When C16H20CoO10 (P-1) is calculated with r2SCAN+rVV10, the cell volume per atom is 8.4 Å³ per atom. In the lab, it shows a volume of 9.00 Å³/atom (293 K, diffraction).

When L10 FePt (P4/mmm) is calculated with PBEsol+DMFT, the largest long-lived d-shell local moment in the paramagnetic state is 2.550 μ_B and the largest instantaneous d-shell magnetic moment is 2.792 μ_B.

We ran GGA-PBEsol on Mg$_{5}$STe$_{4}$ (R3m) and found that its lowest ω$_{opt}$(Γ) (< 0 if imaginary) is 25.24 cm⁻¹.

We ran r²SCAN on Bi2CuPtO6 (P21/c) (at 600 K) and found that its 50% thermal conductivity accumulation frequency is 42 cm⁻¹ and its 90% thermal conductivity accumulation frequency is 140 cm⁻¹.

We ran r2SCAN+rVV10 on PbV$_{2}$O$_{6}$ (C2/m) and found that its average frequency weighted by the Pb partial VDOS is 71 cm⁻¹, its average frequency weighted by the V partial VDOS is 382 cm⁻¹ and its average frequency weighted by the O partial VDOS is 425 cm⁻¹.

When In$_{3}$NPAs (P3m1) (pressure: 4 GPa) is calculated with rMS-RPBEl, the cell volume per atom is 22.3 Å³ per atom.

We ran r²SCAN on the (100) surface plane of C15 EuRh$_{2}$ (terminated by half a plane of Rh over Eu) and found that its atom-projected moment m of the Rh atoms closest to the surface is 0.58 μ_B and its atom-projected moment m of the Eu atoms closest to the surface is 6.80 μ_B.

When Pt$_{5}$CdP (P4/mmm) is calculated with r²SCAN, the shortest Pt–P bond length is 2.43 Å and the shortest Pt–Cd bond length is 2.78 Å.

When amorphous Hf88Sr12 oxynitride with 21% N is calculated with r2SCAN+rVV10 (remark: a learned potential made the glass), the ρ is 9.107 g/cm^3, the E-modulus is 141.033 GPa, the cation coordination number (mean) is 6.211, the average bond distance is 2.188 Å and the formation energy per atom is -3.249 eV atom⁻¹.

When In$_{3}$GaTe$_{4}$ (I$\bar{4}$2m) is calculated with r2SCAN+rVV10, the ΔE$_{f}$ is -0.36 eV atom⁻¹.

When SrVHTeO$_{6}$ (P2$_{1}$/c) (absolute temperature 300 K) is calculated with r²SCAN, the median speed of heat-carrying phonons along the lowest-κ direction is 1.7 km s⁻¹ and the median relaxation time τ of the heat carriers in the most thermally resistive direction is 9.3 ps.

When ScZrCu (Fmmm) is calculated with r²SCAN, the intraband plasma frequency is 2.56 eV, the √⟨v_F²⟩ is 3.17 ×10⁵ m/s, the bulk resistivity × electron mean free path is 25.2 ×10⁻¹⁶ Ω m², the min. plasma freq. is 2.27 eV, the maximum plasma frequency is 2.83 eV and the product of bulk resistivity and mean free path (ρ$_{0λ}$) along the optimal axis is 21.8 ×10⁻¹⁶ Ω m².

When n-type conduction in RhSbP (P2$_{1}$/c) is calculated with HSE06 + SOC, the (S²σ/τ)_max at room temperature is 23 ×10¹⁰ W/(m K² s), the (S²σ/τ)_max at T = 600 K is 62 ×10¹⁰ W/(m K² s) and the (S²σ/τ)_max at T = 900 K is 94 ×10¹⁰ W/(m K² s).

We ran optPBE-vdW on Ba$_{2}$AuO$_{2}$I (R$\bar{3}$m) and found that its CBM effective mass is 0.65 mₑ.

We ran r²SCAN on Ca$_{8}$Ga$_{2}$Ge (C2/m) and found that its local magnetic moment on Ga is -0.04 μ_B and its local magnetic moment on Ge is -0.07 μ_B.

When Hf3Ge (P42/n) is calculated with r²SCAN, the Hf c-axis RMS displacement at 298 K is 0.076 Å, the root-mean-square displacement of hafnium perpendicular to the c axis at 298 K is 0.070 Å, the Ge c-axis RMS displacement at 298 K is 0.068 Å and the root-mean-square displacement of germanium perpendicular to the c axis at 298 K is 0.069 Å.